KBa₂Bi₂O₇ [I4mm]
functional: r2SCAN
energy above hull: 1 meV/atom
cohesive energy: 4.35 eV/atom
states at Fermi level: 0.11 per eV per atom
unenhanced Sommerfeld coefficient: 3.0 mJ/(mol K²)
density: 6.90 g/cm³
formation energy with spin-orbit coupling: -1.823 eV/atom

low-temperature triclinic iridium ditelluride (IrTe2)
functional: r2SCAN+rVV10
energy above hull: 32 meV/atom
cohesive energy: 4.51 eV/atom
states at Fermi level: 0.29 per eV per atom
unenhanced Sommerfeld coefficient: 2.07 mJ/(mol K²)
density: 10.17 g/cm³
formation energy with spin-orbit coupling: -0.298 eV/atom
measured: IrTe2 (C2/m): Sommerfeld coefficient 1.8 mJ/(mol K²) (at low temperatures, from the heat capacity, on a polycrystal); IrTe2 (P-3m1): density 10.3 g/cm³ (X-ray density)

Pt3AuAs8 [R-3]
functional: r2SCAN
energy above hull: 32 meV/atom
cohesive energy: 4.04 eV/atom
states at Fermi level: 0.33 per eV per atom
unenhanced Sommerfeld coefficient: 9.4 mJ/(mol K²)
density: 10.25 g/cm³
formation energy with spin-orbit coupling: -0.423 eV/atom

LaHfZn₂ [P4/mmm]
functional: r2SCAN
energy above hull: 86 meV/atom
cohesive energy: 3.53 eV/atom
states at Fermi level: 0.70 per eV per atom
unenhanced Sommerfeld coefficient: 6.56 mJ/(mol K²)
density: 8.66 g/cm³
formation energy with spin-orbit coupling: -0.223 eV/atom

V₂MoTe₂Se₄ [P3m1]
functional: r2SCAN+rVV10
energy above hull: 111 meV/atom
cohesive energy: 4.16 eV/atom
states at Fermi level: 0.21 per eV per atom
unenhanced Sommerfeld coefficient: 4.41 mJ/(mol K²)
density: 6.18 g/cm³
formation energy with spin-orbit coupling: -0.638 eV/atom

La2ScIr4Sb3 [P-4m2]
functional: r2SCAN
energy above hull: 95 meV/atom
cohesive energy: 5.67 eV/atom
states at Fermi level: 0.53 per eV per atom
unenhanced Sommerfeld coefficient: 12.4 mJ/(mol K²)
density: 11.24 g/cm³
formation energy with spin-orbit coupling: -0.847 eV/atom

Nb₃Ni₄Ge₄ [Immm]
functional: r2SCAN
energy above hull: 77 meV/atom
cohesive energy: 5.26 eV/atom
states at Fermi level: 0.83 per eV per atom
unenhanced Sommerfeld coefficient: 21.4 mJ/(mol K²)
density: 8.66 g/cm³

Y₂ScRhPd₂Sn₃ [Amm2]
functional: r2SCAN
energy above hull: 12 meV/atom
cohesive energy: 4.92 eV/atom
states at Fermi level: 0.38 per eV per atom
unenhanced Sommerfeld coefficient: 7.92 mJ/(mol K²)
density: 7.98 g/cm³
formation energy with spin-orbit coupling: -0.956 eV/atom

Y₂ScIn₃Te₆ [C2/m]
functional: r2SCAN+rVV10
energy above hull: 24 meV/atom
cohesive energy: 4.08 eV/atom
states at Fermi level: 0.05 per eV per atom
unenhanced Sommerfeld coefficient: 1.3 mJ/(mol K²)
density: 5.72 g/cm³
formation energy with spin-orbit coupling: -1.077 eV/atom

Pr₂Pd₂Cd [P4/mbm]
functional: r2SCAN
energy above hull: 0.0 meV/atom
states at Fermi level: 0.60 per eV per atom
unenhanced Sommerfeld coefficient: 7.05 mJ/(mol K²)
density: 8.37 g/cm³

Mg3Ir2Ga9 [Immm]
functional: r2SCAN
energy above hull: 75 meV/atom
cohesive energy: 3.48 eV/atom
states at Fermi level: 0.23 per eV per atom
unenhanced Sommerfeld coefficient: 7.7 mJ/(mol K²)
density: 7.73 g/cm³
formation energy with spin-orbit coupling: -0.268 eV/atom

La₂Pd₃AgAs₄ [P4̄m2]
functional: r2SCAN
energy above hull: 34 meV/atom
cohesive energy: 4.37 eV/atom
states at Fermi level: 0.33 per eV per atom
unenhanced Sommerfeld coefficient: 7.8 mJ/(mol K²)
density: 8.27 g/cm³

Nb₃Ru₂ [P4/mmm]
functional: r2SCAN
energy above hull: 74 meV/atom
cohesive energy: 6.59 eV/atom
states at Fermi level: 0.99 per eV per atom
unenhanced Sommerfeld coefficient: 11.70 mJ/(mol K²)
density: 9.85 g/cm³

Pd₂ZnSi [Cmcm]
functional: r2SCAN
energy above hull: 39 meV/atom
cohesive energy: 4.10 eV/atom
states at Fermi level: 0.23 per eV per atom
unenhanced Sommerfeld coefficient: 2.12 mJ/(mol K²)
density: 8.94 g/cm³

MgIr2Al [P4/mmm]
functional: r2SCAN
energy above hull: 20 meV/atom
cohesive energy: 5.64 eV/atom
states at Fermi level: 0.25 per eV per atom
unenhanced Sommerfeld coefficient: 2.36 mJ/(mol K²)
density: 13.01 g/cm³
formation energy with spin-orbit coupling: -0.721 eV/atom

CaCu₂Zn₃ [P6/mmm]
functional: r2SCAN
energy above hull: 0.0 meV/atom
cohesive energy: 2.62 eV/atom
states at Fermi level: 0.39 per eV per atom
unenhanced Sommerfeld coefficient: 5.58 mJ/(mol K²)
density: 6.26 g/cm³